Crystal; Space group; Case; Method; Remark; Result; lab value
Tl2CdMnF6; Fm-3m; -; r²SCAN+U; -; maximum spin moment within an atomic sphere 4.24 μ_B; -
Ni-Pd-Pt compound Ni2Pd3Pt; C2/m; -; r²SCAN; -; "Ni–Ni nearest-neighbor distance 2.54 Å; distance between the nearest nickel and platinum atoms 2.54 Å; distance between the nearest nickel and palladium atoms 2.61 Å"; -
GeInF5; C2/c; -; GGA-PBEsol; doubtful: it relaxed to a cell whose proportions differ from the given one's by over 8%; "lowest optical-branch frequency at the BZ center (negative for an imaginary mode) 26.63 1/cm; mean clamped-ion dielectric constant 2.754; direction-averaged n(0) 1.659"; -
Y-Ni-Pd compound Y4Ni2Pd; I-42d; -; r²SCAN; -; average volume per atom 23 A^3/atom; -
andalusite (Al2SiO5); -; (1 0 1)-oriented surface, terminated by O over O and AlSi, from the bulk band edges; r²SCAN; -; VBM depth below vacuum 8.1 eV; -
ZnIrTeO6; P-31c; -; r²SCAN; -; valence-band separation E_v1 − E_v2 within the VBM spin channel 0.00 eV; -
trirutile MgBi2O6; -; -; MVS; -; calculated band gap E_g 0.8 eV; optical gap 1.8 eV (at an unstated temperature, on a degenerate n-type polycrystal)
CaPt2GeSi; P4/nmm; -; r²SCAN; -; "CIELAB lightness L* 80; color coordinate a* -2; b* (CIELAB color) 12; C* 12"; -
zirconium tantalum carbide (ZrTaC); C2/m; -; r²SCAN; -; "electric field gradient (EFG) V_zz at zirconium nuclei 3.31 ×10²¹ V/m²; η_Q(Zr) 0.39; Zr quadrupolar coupling constant C_Q (absolute value) 14.1 MHz; position of the highest-frequency peak in the zirconium NQR spectrum 4.12 MHz; electric field gradient (EFG) V_zz at tantalum nuclei 7.66 ×10²¹ V/m²; η_Q(Ta) 0.58"; -
La-Ta-Fe compound LaTa2Fe3; P4/mmm; -; GGA-PBEsol; -; electronic density of states near the Fermi level (within about 0.2 eV) 0.805 states/eV per atom; -
K-Ti-Bi compound KTi3Bi5; P6/mmm; -; r²SCAN+rVV10; -; "reflectance at 450 nm 41 %; reflectance at 550 nm 44 %; reflectance at 633 nm 34 %; reflectance at 650 nm 35 %"; -
Ag2HgGeTe2Se2; C2; -; r²SCAN with spin–orbit coupling; The undoped crystal's own electrons and holes change the coefficient by 10 μV/K or more up to 10¹⁸ per cm³ at 300 K, up to 10¹⁹ at 600 K and up to 10²⁰ at 900 K, and the second set's often at heavier doping and lower temperature too. Those values, of which some even have their sign reversed, hang on the gap, and on giving electrons and holes the same relaxation time. r2SCAN usually makes a gap too narrow. HSE06 gives these bands a gap of 0.46 eV; "undoped Seebeck coefficient along the third-best conducting direction at 300 K -240 μV/K; undoped Seebeck coefficient along the third-best conducting direction at 600 K -171 μV/K; undoped Seebeck coefficient along the third-best conducting direction at 900 K -166 μV/K"; -